Compound, Symmetry, experiment, Functional, Volume [Å³ per atom]
Ca2CdP2, Cmc21, "volume 23.95 Å³/atom (296 K, diffraction)", r2SCAN+rVV10, 23.4